Crystal; Symmetry; Functional; Bulk modulus [GPa]; experiment
FeCo8; #139; r2SCAN meta-GGA; 205; -
anti-CdCl2-type Cs2O; #166; r2SCAN+rVV10; 14; -
CrNbO4; Pbcn; r2SCAN+U; 242; CrNbO4 (alloy, P42/mnm): bulk modulus = 180 GPa
Sr2Fe2OS2F2; #139; r2SCAN meta-GGA; 80; -